Computed values

Task: estimate the HSE03 result for Mn2FeSn (F-43m).
Answer: calculated band gap 0.00 eV

Q: What does r²SCAN+rVV10 give for Cs2Pr2PaSe6 (C2/m) (remark: 4f levels left out)?
A: The energy above hull is 13 meV/atom, the density is 5.11 g/cm³, the net moment without 4f moments is 1 μB per formula unit and the formation energy with spin-orbit coupling is -1.904 eV/atom.

Task: estimate the DFT (PBEsol) result for Ir₂SrB₂ (Fddd).
Answer: formation energy -0.61 eV/atom

Task: estimate the r²SCAN+rVV10 result for VTe₄(332) (P4/mcc) (remark: perhaps lowered by a distortion).
Answer: surface energy 0.35 J/m2

Task: estimate the hybrid DFT (HSE06) result for chalcopyrite BeSiAs2 (I-42d).
Answer: calculated band gap 1.64 eV

Q: What does DFT (r2SCAN) give for InAuPtPd (F4̄3m)?
A: The reflectance (450 nm) is 47 %, the reflectance (550 nm) is 54 %, the reflectance (633 nm) is 61 % and the reflectance (650 nm) is 61 %.

Task: estimate the DFT (r2SCAN) result for Ru₃DyB₂ (P6/mmm).
Answer: reflectance (450 nm) 44 %, reflectance (550 nm) 44 %, reflectance (633 nm) 60 % and reflectance (650 nm) 63 %

Q: What does DFT (r2SCAN) give for LaNbP₂O₁₂S (Cc)?
A: The mean on site force constant (La) is 231 N/m, the mean on site force constant (Nb) is 539 N/m, the mean on site force constant (P) is 991 N/m, the mean on site force constant (S) is 1235 N/m and the mean on site force constant (O) is 351 N/m.

Task: estimate the DFT (r2SCAN) result for NiY₄Ge₈ (Pmm2).
Answer: mean interband ε2 from 800 to 2500 nm 32

Task: estimate the DFT (r2SCAN) result for Ir₂UGe₂ (P4/nmm).
Answer: absorption of a small sphere in water (400 to 700 nm) 15 μm²/μm³ and absorption of a small sphere in water (700 to 1350 nm) 5.8 μm²/μm³

Task: estimate the DFT (r2SCAN) result for AgYLa₄ (P4/mmm).
Answer: shear modulus 19.5 GPa, Young's modulus 48.5 GPa, Poisson ratio 0.24, density 6.07 g/cm³, hydrostatic bulk modulus 31.4 GPa and universal anisotropy index 0.85

Task: estimate the hybrid DFT (HSE06) result for Ca₃SiO (Imma) (-1.5% biaxial strain in the (010) plane).
Answer: calculated smallest direct gap 0.463 eV
Experiment gives unstrained Ca3SiO (Imma) a band gap of 0.87 eV (powder, diffuse reflectance).

Task: estimate the DFT (r2SCAN) result for Zn₁₂Ba (I4/mmm).
Answer: states at the Fermi level 0.27 per eV per atom

Task: estimate the r²SCAN+rVV10 result for thorium oxytelluride (P4/nmm).
Answer: rms displacement along one axis at 298 K (Th) 0.069 Å, rms displacement along one axis at 298 K (O) 0.082 Å and rms displacement along one axis at 298 K (Te) 0.078 Å

Q: What does hybrid DFT (HSE06) give for Al₂Ag₂Mg (C2/m) (at 3 GPa)?
A: The lowest optical phonon at the zone centre (negative if imaginary) is 66.83 cm⁻¹.

Task: estimate the DFT (r2SCAN) result for NiFe₃As₄ (Pm).
Answer: calculated band gap 0.00 eV

Task: estimate the r²SCAN+rVV10 result for CH₄O₇P₂Pu (P1̄).
Answer: calculated band gap 1.47 eV

Q: What does DFT (r2SCAN) give for ZnCuAs (P6₃mc) (-3% biaxial strain in the (11-20) plane)?
A: The lattice constant a is 4.081 Å, the lattice constant c is 6.929 Å, the density is 6.604 g/cm³, the mean distance to the nearest neighbour is 2.379 Å, the shortest distance from As to its first shell of neighbours is 2.375 Å and the longest distance from As to its first shell of neighbours is 2.672 Å.

Q: What does r²SCAN with HSE06's shift give for amorphous Si53N47 at 2.828 g/cm³ (remark: a learned potential made the glass; this method failed a lab check: refractive index)?
A: The refractive index at 633 nm is 2.664.

Task: estimate the DFT (r2SCAN) result for NiBa₂Si₃ (P6̄2m).
Answer: elastic constant (C11) 83.7 GPa, elastic constant (C12) 36.1 GPa, elastic constant (C13) 27.3 GPa, elastic constant (C33) 138 GPa and elastic constant (C44) 34.9 GPa

Q: What does DFT (r2SCAN) give for La2NiCu3Sn4 (P-4m2)?
A: The field gradient Vzz (La) is 3.44 ×10²¹ V/m², the field gradient's asymmetry (La) is 0.39, the quadrupole coupling size (La) is 17.1 MHz, the highest NQR line (La) is 3.61 MHz, the field gradient Vzz (Ni) is -0.79 ×10²¹ V/m² and the field gradient's asymmetry (Ni) is 0.00.

Q: What does MS-PBEl give for a silicon dopant on an aluminum site (SiAl) in Al₂Pt₃Sr (P6/mmm) (16.7% Si)?
A: The density of states within about 0.4 eV of the Fermi level is 0.293 states/eV per atom.

Q: What does r²SCAN+rVV10 give for Hg₃SiTe₂F₆ (C2/m)?
A: The electrons per atom (filled shells, Hg 5d) is 9.9, the band centre from the valence band top (filled shells, Hg 5d) is -5.63 eV, the electrons per atom (filled shells, Si 3p) is 0.6, the band centre from the valence band top (filled shells, Si 3p) is -5.21 eV, the electrons per atom (filled shells, Te 5s) is 1.9 and the band centre from the valence band top (filled shells, Te 5s) is -10.42 eV.

Task: estimate the DFT (r2SCAN) result for Pt₃Yb₅ (P6₃/mcm).
Answer: resistivity times mean free path along worst axis 50.2 ×10⁻¹⁶ Ω m²

Task: estimate the DFT (r2SCAN) result for Pb₃NiLa₅ (P6₃/mcm).
Answer: states at the Fermi level per eV per atom of its element (La 5d) 1.00, states at the Fermi level per eV per atom of its element (La 4f) 0.079, states at the Fermi level per eV per atom of its element (Ni 3d) 0.30, states at the Fermi level per eV per atom of its element (Pb 6s) 0.014 and states at the Fermi level per eV per atom of its element (Pb 6p) 0.26

Q: What does hybrid DFT (HSE06) give for Ru₃Ir₃Ti₂ (P3̄m1)?
A: The volume is 14.0 Å³/atom.

Q: What does DFT (r2SCAN) give for Hg₂Cs (Imma)?
A: The wavelength (dip in reflectance) is 630 nm and the reflectance (dip in reflectance) is 18 %.

Task: estimate the r²SCAN with HSE06 band edges result for a sulfur vacancy defect (VS) in AGGS (I4̄) (in the growth that favours it most).
Answer: formation energy with Fermi level at valence band top (charge +2) -0.05 eV, formation energy with Fermi level at valence band top (charge +1) 1.19 eV, formation energy with Fermi level at valence band top (charge 0) 1.53 eV, formation energy with Fermi level at valence band top (charge -1) 3.42 eV and formation energy with Fermi level at valence band top (charge -2) 5.94 eV

Q: What does DFT (r2SCAN) give for AlFeHf (Amm2)?
A: The nearest neighbours (Fe–Fe) is 2.45 Å, the nearest neighbours (Fe–Al) is 2.49 Å, the nearest neighbours (Hf–Al) is 2.91 Å and the nearest neighbours (Hf–Fe) is 2.91 Å.

Task: estimate the optPBE-vdW result for a (100) film of Ag4Zn5 (about 8 Å thick ({110} on the underlying cubic axes), with Au for the outermost Ag).
Answer: density of states within about 0.2 eV of the Fermi level 0.350 states/eV per atom

Task: estimate the DFT (PBEsol) result for PdSrS₂O (Cmcm).
Answer: formation energy -1.07 eV/atom

Task: estimate the r²SCAN with HSE06 band edges result for a zinc vacancy defect (VZn) in ZnCaSrP₂ (Cmc2₁) (in the growth that favours it most) (remark: further charges may be stable).
Answer: formation energy with Fermi level in mid gap 1.16 eV